Compound; Symmetry; System; Method; Result; observed
Cd₃ZnS₃Te; P3m1; (0001)-plane biaxial strain: -1.5%; r2SCAN meta-GGA; "cell length a 4.115 Å; unit-cell edge length c 13.99 Å; density 5.072 g/cm³; mean nearest-neighbour distance 2.498 Å; shortest bond length from Zn to its first coordination sphere 2.326 Å; distance from zinc to the furthest atom in its first coordination sphere 2.462 Å"; -
ScNi₃Ga₂; P6₃/mmc; -2% [0001] uniaxial strain; r2SCAN meta-GGA; "cell length a 4.067 Å; unit-cell edge length c 11.10 Å; density 7.526 g/cm³; mean nearest-neighbour distance 2.469 Å; shortest bond length from Sc to its first coordination sphere 2.704 Å; distance from scandium to the furthest atom in its first coordination sphere 2.957 Å"; -
langasite-type La₃Ga₅SnO₁₄; -; (0001)-plane biaxial strain: -3%; HSE06 hybrid DFT; "cell length a 8.032 Å; unit-cell edge length c 5.280 Å; density 6.237 g/cm³; mean nearest-neighbour distance 1.916 Å; shortest bond length from Ga to its first coordination sphere 1.804 Å; distance from gallium to the furthest atom in its first coordination sphere 1.855 Å"; unstrained La3Ga5SnO14 (P321): a = 8.251, c = 5.146 Å (diffraction)
CH3N3O2S; P-1; +1% uniaxial strain along [001]; HSE06+D3; "cell length a 5.710 Å; lattice constant b 5.891 Å; unit-cell edge length c 7.748 Å; density 1.757 g/cm³; mean nearest-neighbour distance 1.210 Å; shortest bond length from C to its first coordination sphere 1.088 Å"; CH3N3O2S (P-1): a = 5.624, b = 5.95, c = 7.633 Å (single crystal, 120 K, single-crystal X-ray diffraction, on the paper's own axes)